{"formula": "FeGe(OH)₆", "sg": "P1", "xc": "HSEsol", "spin moment of Fe [μB]": 3.50}
{"formula": "Fe2TiO4", "sg": "Imma", "expt.": "Fe2TiO4 (phase not stated): ordered moment = 4.2 μB (for Fe, 4.2 K)", "xc": "r2SCANh", "spin moment of Fe [μB]": 3.44}
{"formula": "epsilon-iron monosilicide", "case": "single point on the r2SCAN geometry", "xc": "PBEsol with its own U and V", "remark": "with U alone", "spin moment of Fe [μB]": 2.24}
{"formula": "β-iron(II) sulphate", "expt.": "FeSO4 (orthorhombic, Cmcm): ordered moment = 4.1 μB (for Fe, 4.2 K)", "xc": "r2SCAN+U", "spin moment of Fe [μB]": 3.44}
{"formula": "B2 iron monoaluminide", "expt.": "ordered moment = 0 μB (for Fe)", "xc": "r2SCAN+D3", "spin moment of Fe [μB]": 2.18}
{"formula": "orthorhombic LuFeO₃", "sg": "Pnma", "expt.": "LuFeO3 (P63cm): ordered moment = 2.84 μB (for Fe, at 6 K, by neutron diffraction, on a bulk sol-gel sample)", "xc": "r2SCAN+U", "spin moment of Fe [μB]": 3.93}